Computed values

compound	space group	case	experimental value	method	remark	result
Co4Rh	I4/m	-	-	r²SCAN	-	bare intraband plasma frequency ħω_p 6.64 eV; −Re(ε)/Im(ε) at a wavelength of 633 nm 0.31; opaque-surface solar absorptance α<sub>sol</sub> 30 %; daylight transmission at 10 nm thickness 18 %; hyperbolic spectral bandwidth Δ(ħω) 0.00 eV; interband ε<sub>2</sub> averaged over 800–2500 nm 34
gillardite (Cu<sub>3</sub>NiO<sub>6</sub>H<sub>6</sub>Cl<sub>2</sub>)	-	at a temperature of 300 K	-	r²SCAN+U	-	cutoff frequency for 50% of the phonon heat transport 58 1/cm; cutoff frequency for 90% of the phonon heat transport 142 1/cm
Ga<sub>5</sub>Co<sub>6</sub>Fe	Cmmm	-	-	PBEsol	-	a 4.012 angstrom; b 12.06 angstrom; lattice parameter c 5.639 angstrom; ρ<sub>calc</sub> 9.223 g/cm³; mean distance to the closest neighbouring atom 2.440 angstrom; separation of the closest pair of atoms 2.421 angstrom
Ti<sub>3</sub>Sr<sub>4</sub>GeO<sub>12</sub>	R-3m	(11-26) surface plane	-	r²SCAN	-	surface ionization potential (IP) 5.96 eV
Al<sub>2</sub>Cu<sub>2</sub>PdIrZr<sub>2</sub>	P-4m2	-	-	r²SCAN	-	density of states at the Fermi level 0.50 per eV per atom
interface of Ge with Al<sub>0.9375</sub>Ga<sub>0.0625</sub>As on a (110) GaAs substrate	-	-	-	HSE06+SOC	this method failed a lab check: barrier for electrons	conduction band offset (Al<sub>0.9375</sub>Ga<sub>0.0625</sub>As relative to Ge) 0.0474 eV
VSrP	P4/nmm	-	-	r²SCAN+rVV10	metallic, and in good metals electrons carry most of the heat	ratio of bulk modulus to shear modulus 1.76; longitudinal speed of sound 4.21 km s⁻¹; transverse elastic wave velocity v<sub>t</sub> 2.39 km s⁻¹; Debye-averaged speed of sound 2.66 km s⁻¹; Debye temperature 276 K; κ<sub>L</sub>,min 0.61 W m-1 K-1
dittmarite-type KMgPO<sub>4</sub>·H<sub>2</sub>O	-	-	-	r²SCAN	-	distance between the nearest hydrogen and oxygen atoms 0.98 angstrom; distance between the nearest phosphorus and oxygen atoms 1.52 angstrom; distance between the nearest magnesium and oxygen atoms 2.01 angstrom; distance between the nearest potassium and oxygen atoms 2.66 angstrom
GaTi<sub>3</sub>C	P2/m	-	-	r²SCAN	-	bare intraband plasma frequency ħω_p 2.94 eV; unscreened plasma energy (minimum over polarisation directions) 2.47 eV; first (lowest) plasmon energy 15.28 eV; opaque-surface solar absorptance α<sub>sol</sub> 48 %; daylight transmission at 10 nm thickness 22 %; hyperbolic spectral bandwidth Δ(ħω) 0.00 eV
InZn<sub>2</sub>Au<sub>5</sub>Ag<sub>2</sub>	P4/mbm	-	-	r²SCAN	-	main component V<sub>zz</sub> of the EFG tensor at In -5.48 ×10²¹ V/m²; In-site field-gradient asymmetry parameter 0.00; size of the In NMR quadrupolar coupling C<sub>Q</sub> 102 MHz; highest nuclear quadrupole resonance frequency of indium 17.0 MHz
AlCo<sub>4</sub>Mn<sub>2</sub>Ge	R-3m	-	-	HSE06	doubtful	volume per atom 13.1 Å³/atom
IrSb<sub>2</sub>	P2<sub>1</sub>/c	carbon incorporated on the antimony sublattice (C<sub>Sb</sub>), Wyckoff position 4e at (0.16, 0.64, 0.32)	-	r²SCAN with HSE06 band edges	-	number of unpaired electrons per defect of charge +1 0.00; number of unpaired electrons per defect of charge 0 1
Y2Ru3Li	R-3m	-	-	BEEF-vdW	-	volume per atom 17.9 Å³/atom
In<sub>4</sub>P<sub>6</sub>N<sub>12</sub>S	Cm	-	-	r²SCAN	-	E<sub>hull</sub> 80 meV per atom; cohesive energy 4.35 eV atom⁻¹; ρ<sub>calc</sub> 4.52 g/cm³
rhombohedral potassium niobate	R3m	-	highest zone-centre phonon 600 cm⁻¹ (A1(TO) frequency)	r²SCAN	without LO-TO splitting	highest optical phonon frequency at Γ 592 1/cm
NiFeY<sub>2</sub>	Amm2	-	-	r²SCAN	-	C44 38.9 GPa; C55 35.5 GPa; C66 40.9 GPa